| Compound | Symmetry | Theory | Result | measured |
|---|---|---|---|---|
| orthorhombic ZnNiMnO4 | Imma | r2SCAN+U | theoretical least direct gap 1.46 eV | - |
| sulvanite Cu3NbSe4 | P-43m | HSE06 hybrid DFT | theoretical least direct gap 2.74 eV | smallest direct gap = 2.45 eV (powder, optical absorption) |
| fluoroperovskite CsCaF3 | - | r2SCAN meta-GGA | theoretical least direct gap 8.07 eV | - |
| orthorhombic Lu2Te3 | Fddd | HSE06 hybrid DFT | theoretical least direct gap 1.24 eV | - |
| tetragonal Pb4OSe3 | P4/nmm | HSE06 hybrid DFT | theoretical least direct gap 0.94 eV | - |
| BeSiS | Pnma | HSE06 hybrid DFT | theoretical least direct gap 1.81 eV | - |
| BiAs3Te6 | R-3m | HSE06 hybrid DFT | theoretical least direct gap 0.46 eV | - |
| LiBeBO3 | P21 | HSE06 hybrid DFT | theoretical least direct gap 9.98 eV | - |
| Ba2FeMoO6 | P63mc | r2SCAN meta-GGA | theoretical least direct gap 0.31 eV | - |
| tetragonal Cu2HgHfTe4 | P-42m | HSE06 hybrid DFT | theoretical least direct gap 1.49 eV | - |
| Ba2MnZnSb2F2 | P-4m2 | HSE06 hybrid DFT | theoretical least direct gap 1.44 eV | - |
| tetragonal KNaO | P4/nmm | HSE06 hybrid DFT | theoretical least direct gap 3.87 eV; density 2.64 g/cm³; energy above competing phases 10 meV/atom | - |
| Zn2NF | Pmc21 | HSE06 hybrid DFT | theoretical least direct gap 2.52 eV | - |
| trigonal InGaSe3 | P-3m1 | HSE06 hybrid DFT | theoretical least direct gap 0.78 eV | - |
| monoclinic CsTaOF4 | C2/m | r2SCAN meta-GGA | theoretical least direct gap 4.95 eV | - |
| TlAlCl4 | I41/a | HSE06 hybrid DFT | theoretical least direct gap 5.85 eV | - |
| KPaF6 | R-3 | HSE06 hybrid DFT | theoretical least direct gap 6.71 eV | - |
| monoclinic AgGaP2S6 | P2/c | HSE06 hybrid DFT | theoretical least direct gap 2.38 eV | - |
| cubic K2TlBi | Fm-3m | HSE06 hybrid DFT | theoretical least direct gap 0.88 eV | - |
| Mn2FeO3 | C2/m | r2SCAN+U | theoretical least direct gap 1.71 eV | - |
| trigonal Cs3As5O9 | P31m | HSE06 hybrid DFT | theoretical least direct gap 4.51 eV | - |
| orthorhombic BaAu2SiSe4 | I222 | HSE06 hybrid DFT | theoretical least direct gap 1.54 eV | - |
| triclinic NaFe2O4 | P-1 | r2SCAN+U | theoretical least direct gap 1.14 eV | - |
| cubic La3SbS3 | P213 | HSE06 hybrid DFT | theoretical least direct gap 1.49 eV | - |
| cubic Mg4Sb2Te | Fd-3m | GGA-PBE | theoretical least direct gap 0.55 eV | - |
| CsNa2BO3 | Pmmn | GGA-PBE | theoretical least direct gap 3.37 eV | - |
| orthorhombic BeHCl | Cmc21 | HSE06 hybrid DFT | theoretical least direct gap 7.04 eV | - |
| monoclinic BiSbTeSe2 | P21/m | HSE06 hybrid DFT | theoretical least direct gap 0.93 eV | BiSbTeSe2 (alloy, R-3m): band gap = 0.16 eV (300 K, onset of infrared transmittance) |
| monoclinic OsPS | P21/c | HSE06 hybrid DFT | theoretical least direct gap 2.06 eV | - |
| Li4O(O2) | P-6m2 | r2SCAN meta-GGA | theoretical least direct gap 3.42 eV | - |
| tetragonal KAgC2 | P4/mmm | HSE06 hybrid DFT | theoretical least direct gap 3.56 eV | - |
| rhombohedral BaHfF6 | R-3 | HSE06 hybrid DFT | theoretical least direct gap 9.74 eV | - |